At the r²SCAN level, a (010) film of SrYAuSe3 (about 8 Å thick (on the ordered crystal's own axes)) shows an ionization potential of 5.76 eV.
At the r²SCAN level, Al3CuMn2 (P4/mmm) shows a V/N of 13.5 Å³ per atom.
According to r²SCAN, amorphous tin gallium tungsten oxide (Ga/(Sn+Ga+W) = 0.31, W/(Sn+Ga+W) = 0.09) (remark: a learned potential made the glass) has a DC dielectric constant of 13.838.
According to r²SCAN+SOC, electrons in C6H16N2O10Te2V2 (P-1) has a S at carrier concentration 1e+18 cm⁻³ and T = 900 K of -748 μV/K, a S at carrier concentration 1e+19 cm⁻³ and T = 900 K of -549 μV/K, a S at carrier concentration 1e+20 cm⁻³ and T = 900 K of -350 μV/K and a S at carrier concentration 1e+21 cm⁻³ and T = 900 K of -146 μV/K.
At the r²SCAN+rVV10 level, C34H31NO2 (P1) shows a N 2p electron count per atom (filled states) of 3.6 and a N 2p-band center vs. VBM (occupied states) of -3.38 eV.
At the r²SCAN level, FeNbSi (Pnma) shows a modulus of rigidity of 106 GPa, a Young's modulus (Y) of 267 GPa, a Poisson coefficient of 0.26, a mass density of 7.06 g/cc, a bulk modulus of elasticity of 182 GPa and an A^U of 0.59.
According to r²SCAN+rVV10, I-43d Bi4Ge3O12(110) on F-43m CdS(110) has a shortest interatomic distance across the interface of 2.20 Å.
According to r²SCAN, Al2SiO4F2 (Pnma) (at 600 K) has a median mean free path of heat-carrying phonons of 30 nm, a median heat-carrier speed of 5.0 km s⁻¹ and a median phonon scattering time for heat-carrying modes of 5.7 ps.
According to r²SCAN, Ga2Ag2Sr (I4/mmm) has an imaginary dielectric function ε2 (interband only) at 0.5 eV of 40, an imaginary dielectric function ε2 (interband only) at 0.75 eV of 34, an imaginary dielectric function ε2 (interband only) at 1 eV of 16, an imaginary dielectric function ε2 (interband only) at 1.25 eV of 16, an imaginary dielectric function ε2 (interband only) at 1.5 eV of 22 and an imaginary dielectric function ε2 (interband only) at 2 eV of 12.
At the r²SCAN-L level, CoS2 (Pa-3) shows a spin magnetic moment of Co of 0.98 μB. Experimentally, it has an ordered moment of 0.85 μB (for Co, neutron diffraction).
According to r²SCAN, Ga3Au4PdSr2 (P-4m2) has a zz component of the Sr electric-field-gradient tensor in its principal axis system of 1.08 ×10²¹ V/m², a strontium electric field gradient (EFG) asymmetry parameter of 0.23, an abs(CQ) for Sr of 7.96 MHz and a highest Sr NQR frequency of 1.32 MHz.
According to HSE06, In on Cd's site in CdS (P63mc) (site 2a at 0 0 0) has an E(+1/0) - E_VBM of 2.16 eV and an E_CBM - E(+1/0) of 0.03 eV.